Experiment gives Si3N4 (P31c) a thermal conductivity of 59 W/(m K) (300 K). Calculations on α-Si3N4 (P31c) (temperature: 300, grain: 1) with DFT-r2SCAN yield a r2SCAN Boltzmann-transport lattice thermal conductivity κ$_l$ along the best-conducting direction at 300 K of 183.31 W/mK, an isotopically pure average lattice thermal conductivity at 300 K (r2SCAN, BTE) of 158.25 W/mK, a four-phonon contribution to the total scattering rate of heat-carrying phonons at 300 K (BTE, r2SCAN) of 1.4 %, a phonon MFP at 50% of cumulative κ$_L$ at 300 K from the Boltzmann transport equation with r2SCAN of 665.1 nm, a phononic thermal conductivity κ$_{ph}$ parallel to the crystallographic a axis at 300 K from the BTE at the r2SCAN level of 139.74 W/mK and a κ$_{lat}$,b (300 K, BTE, r2SCAN) of 139.74 W/mK.
Calculations on monoclinic double perovskite HoO$_6$SbSr$_2$ with DFT-r2SCAN yield a r2SCAN Boltzmann-transport lattice thermal conductivity κ$_l$ along the best-conducting direction at 300 K of 3.72 W/mK.
Calculations on Cr$_4$MnS$_8$Zn (#216) (temperature: 300) with DFT-r2SCAN (remark: without scattering by spins) yield a r2SCAN Boltzmann-transport lattice thermal conductivity κ$_l$ along the best-conducting direction at 300 K of 17.31 W/mK, an isotopically pure average lattice thermal conductivity at 300 K (r2SCAN, BTE) of 17.65 W/mK, a phononic thermal conductivity κ$_{ph}$ parallel to the crystallographic a axis at 300 K from the BTE at the r2SCAN level of 17.31 W/mK, a κ$_{lat}$,b (300 K, BTE, r2SCAN) of 17.31 W/mK and a lattice thermal conductivity along the c axis at 300 K (BTE, r2SCAN) of 17.31 W/mK.
Calculations on K$_2$MnO$_7$V$_2$ (#113) (temperature: 300) with r2SCAN+rVV10 (remark: without scattering by spins) yield a r2SCAN Boltzmann-transport lattice thermal conductivity κ$_l$ along the best-conducting direction at 300 K of 1.09 W/mK, an isotopically pure average lattice thermal conductivity at 300 K (r2SCAN, BTE) of 0.92 W/mK, a phononic thermal conductivity κ$_{ph}$ parallel to the crystallographic a axis at 300 K from the BTE at the r2SCAN level of 1.09 W/mK, a κ$_{lat}$,b (300 K, BTE, r2SCAN) of 1.09 W/mK and a lattice thermal conductivity along the c axis at 300 K (BTE, r2SCAN) of 0.57 W/mK.
Measurements on SeSn (Pnma) find a thermal conductivity of 0.99 W/(m K) (polycrystal, 295 K, less the electrons' part, laser flash). With DFT-r2SCAN, we obtain for π-SeSn (#198) (temperature: 300) a r2SCAN Boltzmann-transport lattice thermal conductivity κ$_l$ along the best-conducting direction at 300 K of 0.57 W/mK, an isotopically pure average lattice thermal conductivity at 300 K (r2SCAN, BTE) of 0.57 W/mK, a four-phonon contribution to the total scattering rate of heat-carrying phonons at 300 K (BTE, r2SCAN) of 7.9 %, a phonon MFP at 50% of cumulative κ$_L$ at 300 K from the Boltzmann transport equation with r2SCAN of 29.8 nm, a phononic thermal conductivity κ$_{ph}$ parallel to the crystallographic a axis at 300 K from the BTE at the r2SCAN level of 0.57 W/mK and a κ$_{lat}$,b (300 K, BTE, r2SCAN) of 0.57 W/mK.
Calculations on Li$_2$SiTe$_4$Zn (#121) with DFT-r2SCAN yield a r2SCAN Boltzmann-transport lattice thermal conductivity κ$_l$ along the best-conducting direction at 300 K of 6.96 W/mK.
With r2SCAN+rVV10, we obtain for Cd$_2$STe$_3$Zn$_2$ (#5) a r2SCAN Boltzmann-transport lattice thermal conductivity κ$_l$ along the best-conducting direction at 300 K of 4.90 W/mK.
Calculations on Hf2IrCuSn2 (P-4m2) (temperature: 300) with DFT-r2SCAN yield a r2SCAN Boltzmann-transport lattice thermal conductivity κ$_l$ along the best-conducting direction at 300 K of 11.85 W/mK, an isotopically pure average lattice thermal conductivity at 300 K (r2SCAN, BTE) of 11.39 W/mK, a four-phonon contribution to the total scattering rate of heat-carrying phonons at 300 K (BTE, r2SCAN) of 3.5 %, a phonon MFP at 50% of cumulative κ$_L$ at 300 K from the Boltzmann transport equation with r2SCAN of 63.4 nm, a phononic thermal conductivity κ$_{ph}$ parallel to the crystallographic a axis at 300 K from the BTE at the r2SCAN level of 11.85 W/mK and a κ$_{lat}$,b (300 K, BTE, r2SCAN) of 11.85 W/mK.
Calculations on AgAuSb$_2$Te$_2$ (#9) (temperature: 300) with r2SCAN+rVV10 yield a r2SCAN Boltzmann-transport lattice thermal conductivity κ$_l$ along the best-conducting direction at 300 K of 1.88 W/mK, an isotopically pure average lattice thermal conductivity at 300 K (r2SCAN, BTE) of 1.51 W/mK, a four-phonon contribution to the total scattering rate of heat-carrying phonons at 300 K (BTE, r2SCAN) of 13.9 %, a phonon MFP at 50% of cumulative κ$_L$ at 300 K from the Boltzmann transport equation with r2SCAN of 33.4 nm, a phononic thermal conductivity κ$_{ph}$ parallel to the crystallographic a axis at 300 K from the BTE at the r2SCAN level of 1.84 W/mK and a κ$_{lat}$,b (300 K, BTE, r2SCAN) of 0.90 W/mK.
Measurements on O4SiZr (I41/amd) find a thermal conductivity of 0.0401 W/(cm K) (zircon, single crystal, in the basal plane, 318.7 K, natural crystal with some impurity). Calculations on zircon-type O$_4$SiZr (temperature: 300) with DFT-r2SCAN yield a r2SCAN Boltzmann-transport lattice thermal conductivity κ$_l$ along the best-conducting direction at 300 K of 23.72 W/mK, an isotopically pure average lattice thermal conductivity at 300 K (r2SCAN, BTE) of 21.48 W/mK, a four-phonon contribution to the total scattering rate of heat-carrying phonons at 300 K (BTE, r2SCAN) of 4.0 %, a phonon MFP at 50% of cumulative κ$_L$ at 300 K from the Boltzmann transport equation with r2SCAN of 52.9 nm, a phononic thermal conductivity κ$_{ph}$ parallel to the crystallographic a axis at 300 K from the BTE at the r2SCAN level of 19.75 W/mK and a κ$_{lat}$,b (300 K, BTE, r2SCAN) of 19.75 W/mK.
Calculations on HgTe$_2$Zn (#122) (temperature: 300) with r2SCAN+rVV10 yield a r2SCAN Boltzmann-transport lattice thermal conductivity κ$_l$ along the best-conducting direction at 300 K of 1.12 W/mK, an isotopically pure average lattice thermal conductivity at 300 K (r2SCAN, BTE) of 1.05 W/mK, a four-phonon contribution to the total scattering rate of heat-carrying phonons at 300 K (BTE, r2SCAN) of 30.0 %, a phonon MFP at 50% of cumulative κ$_L$ at 300 K from the Boltzmann transport equation with r2SCAN of 35.6 nm, a phononic thermal conductivity κ$_{ph}$ parallel to the crystallographic a axis at 300 K from the BTE at the r2SCAN level of 1.01 W/mK and a κ$_{lat}$,b (300 K, BTE, r2SCAN) of 1.01 W/mK.
With DFT-r2SCAN, we obtain for O$_6$RbSbTe (#149) a r2SCAN Boltzmann-transport lattice thermal conductivity κ$_l$ along the best-conducting direction at 300 K of 8.67 W/mK.